Formula  Space group  System  Functional  Remark  Volume [Å³ per atom]  measured
NiTiO3  R32  R32 order with 88% unlike pairs  rigid-ion Morse (force field)  not the ground state  10.2  NiTiO3 (R-3): volume 10.11 Å³/atom (diffraction)
BeZn2SeTe2  P3m1  -  PBEsol  -  24.1  -
Sc2YAlN4  Cmm2  -  HSE06  -  11.6  -
Ba6In2Sn  Immm  -  r2SCAN  -  47.1  -
CsAgBiCl6  C2  -  r²SCAN+rVV10  -  34.8  -
C7H6ClNO3S  P2_1/c  -  r²SCAN+rVV10  -  11.0  -
Am3TaO6Cl3  P6_3/m  -  r2SCAN  -  14.9  -
CaZn2N2  P-3m1  -  r²SCAN+rVV10  -  12.1  -
Ni2FeRhO6  R3  -  r²SCAN+U  -  9.9  -
Ca2AgAu4Ge3  P-4m2  -  r2SCAN  -  20.8  -
Pb3WO6  Fm-3m  -  LDA  -  15.3  -
CrFe2GaC  P4/mmm  -  SevenNet-0 (machine-learned potential)  -  11.1  -